First-principles data

Task: estimate the r²SCAN result for F₆NaSrV (space group P312, #149).
Answer: maximum spin magnetic moment on a single atom 1.650 μB

Q: What does PBEsol give for Fe₂OSe₂Sr (space group Pmmn, #59) (remark: not the ground state; doubtful: the moment doesn't fit the electron count, so bands are partly filled on this k-mesh)?
A: The maximum spin magnetic moment on a single atom is 2.776 μB.
When Fe2OSe2Sr (Pmmn) is measured, the ordered moment is 3.46 μB (for Fe, 10 K, neutron powder diffraction).

Task: estimate the HSE06 result for GdLa₆Se₈ (space group Fm3̄m, #225).
Answer: maximum spin magnetic moment on a single atom 7.108 μB, Poisson's ratio (Hill) 0.265, polycrystalline P-wave velocity 4.264 km s⁻¹, transverse sound velocity vt of the polycrystalline aggregate 2.411 km s⁻¹ and θD from the mean sound velocity 258.2 K

Q: What does PBEsol+SOC give for lanthanum orthoferrite (LaFeO₃) (space group R3̄c, #167) (↑↓↑↓ spin order) (remark: doubtful)?
A: The maximum spin magnetic moment on a single atom is 1.796 μB.
Measurements on LaFeO3 (Pnma) find an ordered moment of 4 μB (for Fe, 290 K, neutron powder diffraction).

Task: estimate the mBEEF result for AlCr (space group Fd3̄m, #227).
Answer: maximum spin magnetic moment on a single atom 3.008 μB

Q: What does HSE06 give for MnS (space group P63/mmc) (remark: not the ground state)?
A: The maximum spin magnetic moment on a single atom is 3.933 μB.
In experiments on MnS (α, Fm-3m), the ordered moment is 5 μB (for Mn, 4.2 K).

Q: What does HSE03 give for Ba₂BiO₆Ru (space group Fm3̄m, #225) (remark: not the ground state)?
A: The maximum spin magnetic moment on a single atom is 2.193 μB.

Task: estimate the rVV10 result for the (1 1 0) surface plane of Al₂Au₂U (space group Cmme, #67) (8.5 Å thick) (remark: not the ground state; doubtful: differences from other cells or methods may come from unequal k-meshes, smearings or other settings).
Answer: maximum spin magnetic moment on a single atom 2.510 μB

Task: estimate the HSE06+D3(BJ) result for VPt3Te8 (space group P-3m1).
Answer: maximum spin magnetic moment on a single atom 2.090 μB

Task: estimate the GAM result for cesium hexafluoroosmate(V) (CsOsF₆) (space group R3̄, #148) (-1.5% axial strain in the [11̄00] direction).
Answer: maximum spin magnetic moment on a single atom 2.206 μB, strain-induced change in total energy 0.127 meV per atom and applied uniaxial stress (σ > 0 for tension) -0.072 GPa

Q: What does rev-vdW-DF2 give for NbV2S2Se4 (space group P3m1) (spins alternating (11-20) planes)?
A: The maximum spin magnetic moment on a single atom is 0.000 μB.

Task: estimate the r²SCAN result for a sheet of AmOBr (+2.25% biaxial strain in its plane).
Answer: maximum spin magnetic moment on a single atom 5.447 μB, strain-induced change in total energy 9.540 meV per atom and average in-plane stress σ2D (+ tensile, − compressive) 2.550 N/m